RbSiH2 [C2, no. 5] by LDA -> V/N 21.4 Å³ per atom
V2Nb2Ge3 [R-3m, no. 166] by r2SCAN (remark: doubtful: the run may have ended in a false, metastable or unconverged electronic or spin state) -> V/N 16.5 Å³ per atom
ScNi6Ge6 [P6/mmm, no. 191] by r2SCAN -> V/N 13.2 Å³ per atom [experiment: volume = 13.41 Å³/atom (diffraction)]
LaY2Ni4Al2 [C2/m, no. 12] by r2SCAN -> V/N 18.6 Å³ per atom
Mn2PdPt3 [Pmc21, no. 26] by r2SCAN -> V/N 14.9 Å³ per atom
AuCd2AlSe4 [I-42m] by PET-MAD-S 1.6 (machine-learned potential) -> V/N 26.4 Å³ per atom
MgNi2Ge [Cmcm, no. 63] by r2SCAN -> V/N 13.5 Å³ per atom
Fe2Pd5Pt5 [C2/m] by r2SCAN -> V/N 14.7 Å³ per atom
Rb2ThAu6 [P1, no. 1], spin-unpolarized by r²SCAN+rVV10 -> V/N 25.3 Å³ per atom
TiW2TaCo8 [P3m1, no. 156] by MACE-MPA-0 (machine-learned potential) -> V/N 12.4 Å³ per atom
RhPtAl2 [Pmmm, no. 47] by PBEsol -> V/N 13.7 Å³ per atom
Ge2Se5 [C2/m, no. 12] by PET-OMat-S (machine-learned potential) -> V/N 27.6 Å³ per atom
Pd7AuSe2 [I4/mmm, no. 139] by r2SCAN -> V/N 16.8 Å³ per atom
ZnPbP2 [I-42d, no. 122], (001)-plane biaxial strain: +1% by HSE06 -> V/N 24.2 Å³ per atom
DyCrTeO6 [P-31c] by r²SCAN+U -> V/N 12.2 Å³ per atom
Ta8Co3C [P422, no. 89] by r2SCAN -> V/N 14.7 Å³ per atom
ordered TiSe0.75S0.25 [C2, no. 5] by SCAN+rVV10 -> V/N 16.3 Å³ per atom
Na3Y3PuSe8 [R-3m, no. 166] by r²SCAN+rVV10 -> V/N 26.8 Å³ per atom
Pt3In2Sn2 [C2/m, no. 12] by r2SCAN -> V/N 20.8 Å³ per atom
RhPt2Al2 [Cmmm, no. 65] by r2SCAN -> V/N 14.5 Å³ per atom
Yb4Mg4Fe3H22 [P-43m, no. 215] by r2SCAN -> V/N 8.6 Å³ per atom
C6H6AgNO3S [P21/c, no. 14] by r²SCAN+rVV10 -> V/N 10.2 Å³ per atom [experiment: volume = 10.59 Å³/atom (293 K, diffraction)]
InTaO2 [P21/c, no. 14] by r2SCAN -> V/N 15.6 Å³ per atom
pyrite-type PdSe2 by LDA+SOC -> V/N 18.9 Å³ per atom [experiment: PdSe2 (Pbca): volume = 21.20 Å³/atom (diffraction)]
AlSi6P [R3m, no. 160] by r2SCAN -> V/N 20.4 Å³ per atom
Cs2PoI6 [Fm-3m, no. 225] by optB88-vdW -> V/N 47.7 Å³ per atom [experiment: volume = 45.52 Å³/atom (diffraction)]
TaWO4 [Cmmm, no. 65] by r²SCAN+U -> V/N 12.0 Å³ per atom
Hf2ZrRh [P4/mmm], -1.6% uniaxial strain along [110] by HSEsol+SOC -> V/N 19.2 Å³ per atom
Ca2MnVO6 [P-1, no. 2] by r²SCAN+U -> V/N 10.9 Å³ per atom
Ti5MnRh4 [P4/mmm] by r2SCAN -> V/N 14.4 Å³ per atom
Ir3CuAl3 [R3m, no. 160] by MACE-MPA-0 (machine-learned potential) -> V/N 14.3 Å³ per atom
half-Heusler HfPdSn [F-43m, no. 216] by HSE12s -> V/N 20.7 Å³ per atom [experiment: volume = 20.83 Å³/atom (diffraction)]